Tm3Ge4Pd4 (Immm, 22 atoms per cell, diffraction) | lab-measured | unit cell volume 402 Å³